Calculated properties

We ran r2SCAN on the Pd_Ni defect in 2H-barium nickelate (space group P63/mmc) (1 out of 6) and found that its computed widest band gap in the vicinity of the Fermi level is 1.556 eV and its computed E_LUMO − E_HOMO is 1.556 eV. When BaMg2Zn2Sn2 (space group R-3m) is calculated with r2SCAN, the 5p orbital population per Sn atom (occupied states) is 4.1 and the occupied Sn 5p band center relative to the Fermi level is -2.47 eV. We ran r2SCAN on molybdenum mononitride (MoN) (space group P63/mmc) (temp. 600 K) and found that its cubic-to-harmonic force ratio in percent at classical thermal displacements is 20, its four-phonon percentage of the total scattering rate of heat-carrying phonons is 18 and its coherence contribution to lattice thermal conductivity in percent is 3. When HfInS2 (space group R3m) is calculated with r2SCAN, the worst-axis resistivity scaling figure of merit ρ_0 × λ is 125 ×10⁻¹⁶ Ω m². When Co5Ru (space group P-62m) is calculated with PET-OMat-S (machine-learned potential), the lowest optical phonon frequency at Γ (imaginary shown as negative) is 157.0 cm⁻¹. We ran r2SCAN on CaAsO3 (space group Cmcm) and found that its E_form is -2.19 eV atom⁻¹. When F on O's site in AgAsTeO6 (space group P-31c) (in equilibrium with the phases into which the crystal would decompose) is calculated with r2SCAN with HSE06 band edges (remark: further charges may be stable), the charge-state +1 formation energy (E_F at the VB maximum) is -0.01 eV and the charge-state -1 formation energy (E_F at the VB maximum) is 3.26 eV. When the W_Te defect in a-TeO2 (⟨…⟩ over sites) is calculated with HSE06 (remark: this method failed its lab check; a learned potential made the glass), the trap level E_t − E_v (2+/+) is 2.79 eV and the trap depth E_c − E_t (2+/+) is 1.13 eV. When alpha-Sr3(PO4)2 (space group R-3m) is calculated with r2SCAN0, the effective isotropic shear modulus μ is 52.0 GPa, the effective isotropic Young modulus Y is 133 GPa, the polycrystalline Poisson's ratio ν is 0.279, the C11 is 166 GPa, the C12 is 68.2 GPa and the C13 is 57.2 GPa. We ran r2SCAN on calcium iridate (CaIrO3) (space group P6322) and found that its m(Ir) is 0.22 μ_B and its m(O) is 0.06 μ_B. When UAgLi2Br8 (space group P-1) is calculated with r2SCAN+U, the average Bader charge of Li is 0.90 e, the average Bader charge of Ag is 0.53 e, the average Bader charge of U is 2.30 e and the average Bader charge of Br is -0.58 e. We ran r2SCAN on B2 cadmium(II) oxide and found that its average volume per atom is 12.1 Å^3/atom. In the lab, CdO (Fm-3m) shows a volume of 12.95 Å³/atom (diffraction).